How well do first-principles methods describe α-UO3 (P-3m1)?

Density
- lab: 8.34 g/cm³ (UO3(I), hexagonal, calculated from X-ray cell, X-ray diffraction)
- lab: 7.3 g/cm³ (α, hexagonal)
- lab: 8.3 g/cm³ (α, hexagonal)
- calculated, r2SCAN+D4: 9.34 g/cm³
- calculated, r2SCAN+rVV10: 9.37 g/cm³
- calculated, r²SCAN: 9.29 g/cm³
- calculated, HSE: 9.5 g/cm³
- calculated, r2SCAN+U: 9.26 g/cm³

Lattice constant a
- lab: 3.963 Å (UO3(I), hexagonal, X-ray diffraction)
- lab: 3.97 Å (X-ray diffraction)
- lab: 3.971 Å (α)
- lab: 3.95 Å (α)
- calculated, GGA-PBEsol: 3.762 Å
- calculated, HSE: 3.76 Å

Lattice constant c
- lab: 4.17 Å (X-ray diffraction)
- calculated, GGA-PBEsol: 4.115 Å
- calculated, HSE: 4.083 Å